Computed values

Compound & Symmetry & Functional & Remark & Result & experiment \\
\hline
CrCuF$_{6}$K & P2$_{1}$/c & HSE06 & - & high-frequency relative permittivity 2.26; RI 1.50; birefringence 0.026; R (below E$_{g}$) 0.041; electronic polarizability 8.56 Å³ per formula unit & - \\
Rb2Al2Si3O10 & Fdd2 & r2SCAN & - & high-frequency relative permittivity 2.31; ε$_{ionic}$ 5.64; RI 1.52; birefringence 0.016; R (below E$_{g}$) 0.043; electronic polarizability 19.0 Å³ per formula unit & - \\
C$_{14}$H$_{10}$O$_{6}$U & C2/m & r²SCAN and r²SCAN+rVV10 & - & high-frequency relative permittivity 3.10; ε$_{ionic}$ 1.27; RI 1.76; birefringence 0.335; R (below E$_{g}$) 0.076; electronic polarizability 32.1 Å³ per formula unit & - \\
HMoO$_{2}$ & R3m & HSE06, on the structure from r²SCAN+U & - & high-frequency relative permittivity 4.27 & - \\
SrAgBiSe3 & P21/m & r²SCAN and r²SCAN+rVV10 & - & high-frequency relative permittivity 8.84; ε$_{ionic}$ 23.3; RI 2.97; birefringence 0.386; R (below E$_{g}$) 0.247; electronic polarizability 27.9 Å³ per formula unit & - \\
Tl2TeCl6 & Fm-3m & r²SCAN and r²SCAN+rVV10 & has imaginary modes & high-frequency relative permittivity 4.25; RI 2.06; birefringence 0.000; R (below E$_{g}$) 0.120; electronic polarizability 31.0 Å³ per formula unit; largest ω$_{LO}$ among the polar modes 298 cm-1 & - \\
C$_{4}$Mn$_{3}$O$_{12}$Sr & R32 & HSE06 & - & high-frequency relative permittivity 2.86; RI 1.69; birefringence 0.188; R (below E$_{g}$) 0.066; electronic polarizability 20.9 Å³ per formula unit & - \\
Na$_{2}$O$_{3}$Te & P2$_{1}$/c & r2SCAN & - & high-frequency relative permittivity 3.31; ε$_{ionic}$ 4.56; RI 1.82; birefringence 0.121; R (below E$_{g}$) 0.084; electronic polarizability 8.96 Å³ per formula unit & - \\
Cl$_{2}$Zn & Pna2$_{1}$ & r²SCAN and r²SCAN+rVV10 & - & high-frequency relative permittivity 2.98; ε$_{ionic}$ 2.21; RI 1.73; birefringence 0.021; R (below E$_{g}$) 0.071; electronic polarizability 6.88 Å³ per formula unit & Cl2Zn (α, I-42d): refractive index = 1.713 (at 589 nm, higher of two principal indices) \\
SrMg2O3 & Immm & r2SCAN & - & high-frequency relative permittivity 3.27; ε$_{ionic}$ 10.9; RI 1.81; birefringence 0.038; R (below E$_{g}$) 0.083; electronic polarizability 7.54 Å³ per formula unit & - \\
CrGaO$_{4}$Zn & Imma & r²SCAN+U and HSE06 & - & high-frequency relative permittivity 4.00; ε$_{ionic}$ 5.81; RI 2.00; birefringence 0.051; R (below E$_{g}$) 0.111; electronic polarizability 8.64 Å³ per formula unit & - \\
GeKNdS$_{4}$ & P2$_{1}$ & r²SCAN and r²SCAN+rVV10 & - & high-frequency relative permittivity 4.57; ε$_{ionic}$ 4.92; RI 2.14; birefringence 0.285; R (below E$_{g}$) 0.132; electronic polarizability 23.4 Å³ per formula unit & - \\
MgInF5 & C2/c & r2SCAN & - & high-frequency relative permittivity 2.11; ε$_{ionic}$ 5.16; RI 1.45; birefringence 0.018; R (below E$_{g}$) 0.034; electronic polarizability 5.90 Å³ per formula unit & - \\
Ag$_{2}$O$_{2}$Pb & C2/c & r2SCAN & - & high-frequency relative permittivity 6.85; ε$_{ionic}$ 5.16; RI 2.62; birefringence 0.068; R (below E$_{g}$) 0.200; electronic polarizability 13.9 Å³ per formula unit & - \\
henmilite (B$_{2}$Ca$_{2}$CuH$_{12}$O$_{12}$) & - & HSE06 & - & high-frequency relative permittivity 2.54; RI 1.59; birefringence 0.044; R (below E$_{g}$) 0.052; electronic polarizability 19.6 Å³ per formula unit & refractive index = 1.585 (henmilite, at 589 nm, least principal value) \\
carlfriesite (CaO$_{8}$Te$_{3}$) & - & HSE06 & - & high-frequency relative permittivity 4.27; RI 2.07; birefringence 0.282; R (below E$_{g}$) 0.121; electronic polarizability 20.1 Å³ per formula unit & refractive index = 2.095 (carlfriesite, single crystal, at 589 nm), size of the birefringence = 0.208 (at 589 nm, difference of the sodium-light indices of Williams and Gaines) \\
Mg$_{4}$OSb$_{2}$ & I4/mmm & r2SCAN & - & high-frequency relative permittivity 9.94; ε$_{ionic}$ 15.9; RI 3.15; birefringence 0.071; R (below E$_{g}$) 0.269; electronic polarizability 24.0 Å³ per formula unit & - \\
MoNbO$_{6}$Sn & P4$_{2}$nm & r²SCAN+U and HSE06 & - & high-frequency relative permittivity 5.45; ε$_{ionic}$ 13.9; RI 2.34; birefringence 0.162; R (below E$_{g}$) 0.160; electronic polarizability 15.5 Å³ per formula unit & - \\
Rb3As4OCl6F7 & P1 & HSE06 & - & high-frequency relative permittivity 2.31; lowest zone-centre optical mode frequency 17 cm-1; highest zone-centre vibrational frequency including the LO shift 812 cm-1 & - \\
Sn2P2S6 & Pc & HSE06 & - & high-frequency relative permittivity 6.21; RI 2.49; birefringence 0.158; R (below E$_{g}$) 0.182; electronic polarizability 37.4 Å³ per formula unit & refractive index = 2.8 (single crystal, at 1313 nm) \\
LiCrW2O8 & C2/c & r²SCAN+U and HSE06 & - & high-frequency relative permittivity 4.73; ε$_{ionic}$ 11.1; RI 2.18; birefringence 0.120; R (below E$_{g}$) 0.137; electronic polarizability 17.0 Å³ per formula unit & - \\
BaO$_{2}$SrTe$_{2}$Zn$_{2}$ & P3m1 & r2SCAN & - & high-frequency relative permittivity 5.48; ε$_{ionic}$ 5.73; RI 2.34; birefringence 0.310; R (below E$_{g}$) 0.161; electronic polarizability 28.2 Å³ per formula unit & - \\
CuV3O8 & P-1 & PBEsol+U & - & high-frequency relative permittivity 6.21; ε$_{ionic}$ 11.9; RI 2.49; birefringence 0.278; R (below E$_{g}$) 0.183; electronic polarizability 23.0 Å³ per formula unit & - \\
Be$_{2}$N$_{2}$Zn & I4/mmm & r²SCANh & - & high-frequency relative permittivity 4.76; lowest zone-centre optical mode frequency 168 cm-1; highest zone-centre vibrational frequency including the LO shift 1031 cm-1 & - \\